Simulation summary

Compound, Space group, System, Method, Remark, Result, measured
LuYO3, No. 156, on the lattice of LaYO3, PBEsol, -, mean distance to the nearest neighbour 2.318 Å; mean distance from the Lu site to its 7 nearest neighbours 2.435 Å, -
ordered Ge0.5Si0.5C, No. 115, "substitutional In on the Ge site, 1 in 8", PBE, doubtful, net spin moment of the cell 0.374 μB; largest spin moment on one atom 0.018 μB, -
ordered Ta0.5Nb0.5P, No. 44, -0.5% uniaxial strain along [010], MACE-MPA-0 (machine-learned potential), -, lowest optical phonon at the zone centre (negative if imaginary) 122.3 cm⁻¹, -
hcp Mg, P63/mmc, -, r2SCAN, -, volume 22.6 Å³/atom, volume = 23.24 Å³/atom (diffraction)
Ni3Be2Si4, P-3m1, -, r2SCAN, -, "lowest plasma frequency of any direction 6.24 eV; highest plasma frequency of any direction 7.63 eV; root-mean-square Fermi velocity 8.43 10⁵ m/s; resistivity times mean free path 8.3 10⁻¹⁶ Ω m²; resistivity times mean free path, along the best axis 7.4 10⁻¹⁶ Ω m²; resistivity times mean free path, along the worst axis 10.9 10⁻¹⁶ Ω m²", -
YPtCl7, R3, -, r2SCAN+D4, -, exfoliation energy 8.2 meV/Å², -
Ir3Ag, No. 123, -, LDA, -, volume 14.4 Å³/atom, -
nickel(II) chromite (NiCr2O4), No. 141, -, PBE+U, -, energy of formation -1.99 eV/atom, NiCr2O4 (phase not stated): formation enthalpy = -342 kcal/mol (298 K)
Bi2Te3, R-3m, "sheet, 1 layer", PET-OMat-S+D3(BJ) (machine-learned potential), -, cleavage energy 0.40 J/m2, -
WHg2P2S2, No. 156, -, r2SCAN+rVV10, -, net moment 0.00 μB/atom, -
Cu2Al3, No. 164, -, r2SCAN+rVV10, -, energy of formation -0.18 eV/atom, -
B1 lanthanum monotelluride, -, "-4.5% biaxial strain in the (111) plane, other dimensions held", PBEsol, -, lowest optical phonon at the zone centre (negative if imaginary) 180.6 cm⁻¹; resistivity from phonons at 300 K (in the basal plane) 16.13 μΩ cm; resistivity from phonons at 300 K (along c) 16.01 μΩ cm; electron-phonon coupling constant λ 0.319; electrons' mean free path at 300 K 8.573 nm, "unstrained LaTe (NaCl type, Fm-3m): resistivity = 50 μΩ cm"
crystal of silicon grown at 1100 °C with gallium impurities at a density of 10^16.5 cm⁻³, -, -, VASP (PBEsol with hybrid band edges), -, log10 of the holes per cm³ 16.49; log10 of the compensating charge per cm³ 12.23, -
PBr5, P63/mmc, -, optB86b-vdW, -, volume 31.3 Å³/atom, PBr5 (Pbcm): volume = 32.83 Å³/atom (diffraction)
vanadium(II) oxide (VO), No. 59, -, "a learned potential, quasi-harmonic to first order, on a structure that the potential relaxed and DFT didn't", -, mean linear thermal expansion at 300 K by a learned potential 3.4 10⁻⁶/K; mean linear thermal expansion from 300 to 1000 K by a learned potential 4.7 10⁻⁶/K; mean Grüneisen parameter at 300 K by a learned potential 0.53; thermal pressure coefficient at 300 K by a learned potential 1.76 MPa/K; thermal expansion along a at 300 K by a learned potential 3.4 10⁻⁶/K; thermal expansion along b at 300 K by a learned potential 3.4 10⁻⁶/K, -
wurtzite boron monoarsenide, No. 186, -, PBEsol, without LO-TO splitting, top optical phonon 702 cm-1, "BAs (zinc blende, F-43m): highest zone-centre phonon = 698 cm⁻¹ (single crystal, 294 K, Raman spectroscopy)"
Ti4SnC2S, No. 187, -, r2SCAN, -, shear modulus 110 GPa; Young's modulus 269 GPa, -
RbMn3ScTe5, No. 4, -, r2SCAN+rVV10, -, density 5.11 g/cm³; energy above competing phases 57 meV/atom; cohesive energy 3.68 eV/atom, -
alpha-YbAlB4, -, -, r2SCAN, -, volume 9.9 Å³/atom, "volume = 9.93 Å³/atom (298 K, diffraction)"
Ba2PdTe, No. 166, -, r2SCAN+rVV10, -, static permittivity 15.9, -
Ta2WRu, No. 123, -, r2SCAN, doubtful, mean Fermi velocity 3.970 10⁵ m/s, -
NaMn2AlO4, I-42m, -, r2SCAN, -, energy of formation -2.32 eV/atom, -
V3Mo2GaC4, No. 187, no spin, r2SCAN, -, density 7.20 g/cm³; cohesive energy 6.21 eV/atom; states at Fermi level 0.534 per eV per atom, -
Ba3Er2O6, No. 63, -, HSE06, -, volume 18.3 Å³/atom, -
TaMoCO, No. 156, -, PBEsol, -, "elastic constant C13 140.4 GPa; elastic constant C33 512.7 GPa; elastic constant C44 78.18 GPa; Drude plasma energy (along c) 2.563 eV; resistivity times mean free path, ρλ (mean over directions) 10.45 10⁻¹⁶ Ω m²; resistivity times mean free path, ρλ (in the basal plane) 8.075 10⁻¹⁶ Ω m²", -
UMnAsN, No. 129, -, r2SCAN+rVV10, -, energy of formation -1.19 eV/atom, -
GaBAs2, No. 160, +1.6% biaxial strain in the (0001) plane, r2SCAN, -, strain normal to the (0001) plane -0.524 %, -
ZnFeMoO4, No. 74, -, r2SCAN+U, -, computed band gap 1.34 eV, -
NiZrSe2, No. 156, -, r2SCAN+rVV10, -, density 6.62 g/cm³; energy above competing phases 62 meV/atom; cohesive energy 5.19 eV/atom, -
corundum (aluminium oxide), -, "(0001)-oriented surface, 8.7 Å film", PBE, -, mean distance to the nearest neighbour 1.804 Å; distance between the film's outermost nuclei 6.745 Å; shortest distance between two atoms 1.702 Å, -
rutile stannic oxide, -, +0.75% biaxial strain in the (001) plane, PBE, -, volume 12.7 Å³/atom, unstrained SnO2 (P42/mnm): volume = 11.97 Å³/atom (diffraction)
BeZnSeTe, No. 160, +1% uniaxial strain along [0001], PBEsol, -, "elastic constant C33 125.7 GPa; elastic constant C44 29.51 GPa; energy relative to the unstrained cell 0.704 meV/atom; uniaxial stress, positive in tension 1.148 GPa; Poisson's ratio (Hill average) 0.266; longitudinal speed of sound in a polycrystal 4.536 km/s", -